Task: estimate the PET-OMAD-S (machine-learned potential) result for zinc-blende ZnO.
Answer: isotropically averaged linear thermal expansion coefficient (TEC) at 300 K 3.524 ×10⁻⁶ K⁻¹, Grüneisen parameter at 300 K 0.533, C_P(T = 300 K) 40.44 J/(mol K) and entropy at 298.15 K 45.60 J/(mol K)
Experiment gives ZnO (P63mc) a linear thermal expansion coefficient of 4 10⁻⁶/K (average coefficient) and a Grüneisen parameter of 0.64 (298 K). Experiment gives ZnO (hexagonal, P63mc) a heat capacity of 40.2 J/(mol K) (single crystal). Experiment gives ZnO (zincite, P63mc) a standard entropy of 43.9 J/(mol K) (298 K).

Task: estimate the PET-OMAD-S (machine-learned potential) result for B1 caesium chloride (CsCl).
Answer: isotropically averaged linear thermal expansion coefficient (TEC) at 300 K 44.43 ×10⁻⁶ K⁻¹, Grüneisen parameter at 300 K 1.903, C_P(T = 300 K) 52.98 J/(mol K) and entropy at 298.15 K 105.62 J/(mol K)
In the lab, CsCl (B2, Pm-3m) shows a linear thermal expansion coefficient of 49.5 10⁻⁶/K (303 to 348 K). In the lab, CsCl (CsCl structure, Pm-3m) shows a heat capacity of 52.46 J/(mol K) (299 K). In the lab, CsCl (Pm-3m) shows a Grüneisen parameter of 2.04 and a standard entropy of 101 J/(mol K) (298.15 K, evaluated compilation).

Q: What does DFT (PBEsol) give for RhAl (R-3m)?
A: The isotropically averaged linear thermal expansion coefficient (TEC) at 300 K is 8.684 ×10⁻⁶ K⁻¹, the Grüneisen parameter at 300 K is 1.963, the C_P(T = 300 K) is 45.46 J/(mol K) and the entropy at 298.15 K is 50.62 J/(mol K).

Q: What does PET-OMAD-S (machine-learned potential) give for strontium cadmium arsenide (SrCd₂As₂) (C2/m)?
A: The isotropically averaged linear thermal expansion coefficient (TEC) at 300 K is 14.84 ×10⁻⁶ K⁻¹, the Grüneisen parameter at 300 K is 1.401, the C_P(T = 300 K) is 123.30 J/(mol K) and the entropy at 298.15 K is 211.35 J/(mol K).